Simulation summary

formula  space group  case  functional  volume calculated with the PBEsol functional [Å³/atom]  E_f (PBEsol) [eV atom⁻¹]  measured
antiperovskite Sc3InN  Pm-3m  compare: mixture  PBEsol  17.22  -1.234  volume 17.60 Å³/atom (diffraction)